First-principles data

When VMgO3 (space group Cmcm, No. 63) is calculated with r2SCAN+U, the enthalpy of formation is -2.75 eV per atom. We ran r2SCAN on In3Ni2Y3 (space group P-62m, No. 189) and found that its enthalpy of formation is -0.54 eV per atom. We ran r2SCAN on Mn3Ge2 (space group R-3m, No. 166) and found that its enthalpy of formation is -0.12 eV per atom. When RhRa4I4 (space group C2/m, No. 12) is calculated with r2SCAN+rVV10, the enthalpy of formation is -1.37 eV per atom. We ran r2SCAN on Fr3OsO4 (space group I4/mmm) and found that its enthalpy of formation is -1.43 eV per atom. When CsAc(SO4)2 (space group P21/m) is calculated with r2SCAN, the enthalpy of formation is -2.31 eV per atom. We ran r2SCAN on AgZr2Hf (space group P4/mmm, No. 123) and found that its enthalpy of formation is -0.07 eV per atom. We ran PBEsol on Ni5Pt2Fe2Mn (space group P4mm, No. 99) and found that its enthalpy of formation is -0.02 eV per atom. We ran RPA@PBEsol on full-Heusler Co2MnGe (remark: doubtful: it includes the strain energy of another functional's geometry) and found that its enthalpy of formation is -0.24 eV per atom. As measured, it has a formation enthalpy of -126.4 kJ/mol, or -0.3275 eV/atom (powder, 298 K, high-temperature direct synthesis calorimetry). We ran r2SCAN on Hf4SnC2S (space group P-6m2) and found that its enthalpy of formation is -1.16 eV per atom. We ran r2SCAN on In2Pd3Ba (space group Cmcm, No. 63) and found that its enthalpy of formation is -0.65 eV per atom. We ran r2SCAN on Cu3Ni (space group Cmmm, No. 65) and found that its enthalpy of formation is 0.02 eV per atom.